{"compound": "monoclinic Au2Sn2Sr", "space_group": "P21/m", "system": "(010) slab, 9.2 Å film", "method": "MS-PBEl", "remark": "doubtful: it includes the strain energy of another functional's geometry", "E_surf [J m-2]": 0.65}
{"compound": "rhombohedral Mg3Ni3O8Pd", "space_group": "R-3m", "method": "r2SCAN+U", "minimum Pd–O interatomic distance [angstrom]": 2.00, "minimum Mg–O interatomic distance [angstrom]": 2.09, "minimum Ni–O interatomic distance [angstrom]": 2.11}
{"compound": "rhombohedral BiFeO3", "space_group": "R-3c", "method": "vdW-DF2", "magnetic moment per atom [μB per atom]": 0.64, "experiment": "BiFeO3 (perovskite): saturation moment per atom = 0.01 μB (in a saturating field, 5 K, weak ferromagnetism of canted antiferromagnet, epitaxial film, SQUID magnetometry)"}
{"compound": "monoclinic Cu5Li2Zn5", "space_group": "C2/m", "method": "DFT-r2SCAN", "unscreened plasma frequency ωp from the r²SCAN functional [eV]": 8.06, "electrical resistivity of a square nanowire 8 nm wide at room temperature (r2SCAN) [μΩ cm]": 13.6, "phonon contribution to the resistivity at 77 K (Ziman formula, r2SCAN meta-GGA) [μΩ cm]": 1.00, "Drude relaxation time at room temperature (r2SCAN) [fs]": 13.1, "phonon-limited (1/ρ)(dρ/dT) at room temperature from r2SCAN [% per K]": 0.361, "ρ_max/ρ_min over crystal directions": 1.27}
{"compound": "orthorhombic Mg3O4Zn", "space_group": "Cmmm", "system": "at 600 K", "method": "DFT-r2SCAN", "grain-interior phonon thermal conductivity parallel to a at 100 nm grain size [W/mK]": 6.0, "lattice thermal conductivity along the b axis within a single 100 nm grain [W/mK]": 5.5, "grain-interior phonon thermal conductivity parallel to c at 100 nm grain size [W/mK]": 7.2}
{"compound": "orthorhombic AsIrS", "space_group": "Pca21", "method": "DFT-r2SCAN", "energy of the nonpolar reference structure relative to the polar phase [meV atom⁻¹]": 572}
{"compound": "Sc3Hf2ZrN6", "space_group": "C2/m", "method": "DFT-r2SCAN", "absolute value of eQV_zz/h at the zirconium nucleus [MHz]": 1.56, "frequency of the uppermost Zr NQR line [MHz]": 0.465}
{"compound": "B2 LuZn", "method": "rev-vdW-DF2", "bulk modulus [GPa]": 70}
{"compound": "NaCuTe", "space_group": "P4/nmm", "system": "holes", "method": "r2SCAN + SOC", "max. power factor/τ (Seebeck magnitude ≥ 100 μV/K, T = 300 K) [×10¹⁰ W/(m K² s)]": 5.9}
{"compound": "tetragonal LaN2PaTe", "space_group": "I4mm", "system": "at 600 K", "method": "DFT-r2SCAN", "phonon frequency below which 50% of the heat is carried [cm-1]": 79, "phonon frequency below which 90% of the heat is carried [cm-1]": 428}
{"compound": "Sr3Fe2Ge3O12", "space_group": "Ia-3d", "method": "r2SCAN+U", "energy above the hull (EAH) [meV atom⁻¹]": 0.0, "ρ_calc [g/cm3]": 5.16}
{"compound": "tetragonal InS", "space_group": "I4/mmm", "system": "S 2p3/2 core level", "method": "DFT-HSE06", "binding energy EB (E_VBM = 0) [eV]": 160.74}
{"compound": "Ba8NiAg2", "space_group": "C2/m", "method": "r2SCAN+rVV10", "spontaneous magnetization [T]": 0.005, "spin polarisation P(EF) [%]": -21}
{"compound": "orthorhombic GaYZr2", "space_group": "Cmcm", "method": "DFT-r2SCAN", "Drude plasma energy ħΩ_p [eV]": 2.93, "r.m.s. Fermi speed [×10⁵ m/s]": 2.84, "interconnect figure of merit ρλ [×10⁻¹⁶ Ω m²]": 17.6, "minimum unscreened plasma frequency [eV]": 2.28, "max. plasma freq. [eV]": 3.27, "ρλ product along the best axis [×10⁻¹⁶ Ω m²]": 14.6}
{"compound": "orthorhombic LaO4Ta", "space_group": "Cmc21", "system": "-2.4% biaxial strain in the (010) plane", "method": "DFT-PBEsol", "lowest optical-branch frequency at the BZ center (negative for an imaginary mode) [cm-1]": 66.36, "average high-frequency dielectric constant": 5.141, "directionally averaged long-wavelength refractive index": 2.267, "experiment": "unstrained LaO4Ta (monoclinic P21/c): electronic permittivity = 4.63 (ceramic, 300 K, infrared reflectivity fit)"}
{"compound": "triclinic ClS4U", "space_group": "P-1", "method": "r2SCAN+rVV10 shifted to the HSE06 gap", "calculated absorption onset relative to the band gap [eV]": 0.05, "α_dir(589 nm) [per μm]": 10, "ideal solar cell efficiency for a 0.5 μm thick absorber with direct absorption only [%]": 26.5}
{"compound": "orthorhombic CoIn2", "space_group": "Fddd", "system": "(001) slab", "method": "r2SCAN+rVV10", "E_surf [J m-2]": 0.99}
{"compound": "orthorhombic Au2CaP2Sr", "space_group": "Imm2", "method": "DFT-r2SCAN", "enthalpy of formation [eV/atom]": -1.02}
{"compound": "FeAsTe", "space_group": "P21/c", "system": "(11-1) surface, no spin", "method": "r2SCAN+rVV10", "E_surf [J m-2]": 1.38}
{"compound": "monoclinic Cl4CoLiNa", "space_group": "C2", "method": "r2SCAN+U+rVV10 shifted to the HSE06 gap", "b-axis refractive index at 589 nm": 1.68, "index of refraction at 589 nm along a principal axis tilted 10° from a": 1.71, "refractive index at 28° from [001] at a wavelength of 589 nm": 1.72}
{"compound": "orthorhombic GaSiY3", "space_group": "Cmmm", "method": "DFT-r2SCAN", "ρλ along the worst axis [×10⁻¹⁶ Ω m²]": 75.2}
{"compound": "amorphous SnO2–ZnO–In2O3 (45.9 mol% SnO2, 36.5 mol% ZnO, 17.6 mol% In2O3)", "method": "r2SCAN+rVV10", "remark": "a learned potential made the glass", "volumetric mass density [g/cm3]": 6.564, "tensile modulus [GPa]": 118.761, "mean coordination of the cations": 5.414, "mean bond length [angstrom]": 2.081, "energy of formation [eV/atom]": -1.729}
{"compound": "monoclinic Na2RbSc3Se6", "space_group": "Cm", "method": "DFT-PBEsol", "lowest optical-branch frequency at the BZ center (negative for an imaginary mode) [cm-1]": 79.97}
{"compound": "tetragonal AsP2Y3", "space_group": "I4/mmm", "method": "DFT-r2SCAN", "unscreened Drude plasma energy [eV]": 1.69, "energy of the lowest-lying plasmon [eV]": 10.94, "opaque-surface solar absorptance α_sol [%]": 63, "fraction of daylight transmitted by a 10-nm-thick film [%]": 41, "spectral width of the hyperbolic regime [eV]": 0.00, "mean ε2 over 800–2500 nm (interband only, no Drude term)": 6.0}
{"compound": "KAsO2", "space_group": "Pbcm", "system": "holes", "method": "HSE06 + SOC", "remark": "The holes are so heavy that they may hop rather than move in bands, which the calculation assumes", "maximum PF/τ at room temperature [×10¹⁰ W/(m K² s)]": 15, "maximum PF/τ at 600 K [×10¹⁰ W/(m K² s)]": 20, "maximum PF/τ at 900 K [×10¹⁰ W/(m K² s)]": 20}
{"compound": "orthorhombic AsMgPSn", "space_group": "I212121", "system": "carbon in an interstitial position (C_i)", "method": "r2SCAN+rVV10, against HSE06's band edges", "donor ionisation energy (EC − ED) [eV]": 1.12, "acceptor level above the VBM [eV]": 1.24, "depth ΔE of the deepest defect level from the closer of Ec and Ev [eV]": 0.59}
{"compound": "rhombohedral Br2Pt", "space_group": "R-3m", "method": "r2SCAN+rVV10", "B/G": 2.65, "vl [km/s]": 1.84, "transverse sound velocity [km/s]": 0.92, "mean acoustic wave velocity [km/s]": 1.03, "Debye characteristic temperature [K]": 103, "minimum lattice thermal conductivity κ_min [W/mK]": 0.23}
{"compound": "monoclinic Al9Ir3Sr2", "space_group": "C2/c", "method": "DFT-r2SCAN", "ρλ along the worst axis [×10⁻¹⁶ Ω m²]": 54.5}
{"compound": "trigonal Ge2Ni2Zn", "space_group": "P-3m1", "method": "DFT-r2SCAN", "Drude plasma energy ħΩ_p [eV]": 4.79, "r.m.s. Fermi speed [×10⁵ m/s]": 7.34, "interconnect figure of merit ρλ [×10⁻¹⁶ Ω m²]": 16.1, "minimum unscreened plasma frequency [eV]": 4.65, "max. plasma freq. [eV]": 5.08, "ρλ product along the best axis [×10⁻¹⁶ Ω m²]": 14.4}
{"compound": "Hf3Ru2Ir", "space_group": "P4/mmm", "method": "DFT-r2SCAN", "second-order elastic constant C11 [GPa]": 318, "second-order elastic constant C12 [GPa]": 177, "second-order elastic constant C13 [GPa]": 138, "second-order elastic constant C33 [GPa]": 367, "second-order elastic constant C44 [GPa]": 82.3, "second-order elastic constant C66 [GPa]": 86.5}
{"compound": "Li2TiF6", "space_group": "P42/mnm", "system": "holes", "method": "r2SCAN + SOC", "thermoelectric power (TEP) at 900 K with doping of 1e+18 per cubic centimetre [μV K⁻¹]": 814, "thermoelectric power (TEP) at 900 K with doping of 1e+19 per cubic centimetre [μV K⁻¹]": 616, "thermoelectric power (TEP) at 900 K with doping of 1e+20 per cubic centimetre [μV K⁻¹]": 418, "thermoelectric power (TEP) at 900 K with doping of 1e+21 per cubic centimetre [μV K⁻¹]": 227}
{"compound": "monoclinic S2Se2Sn3", "space_group": "C2/m", "system": "electrons", "method": "HSE06 + SOC", "maximum PF/τ at room temperature [×10¹⁰ W/(m K² s)]": 8.0, "maximum PF/τ at 600 K [×10¹⁰ W/(m K² s)]": 23, "maximum PF/τ at 900 K [×10¹⁰ W/(m K² s)]": 37}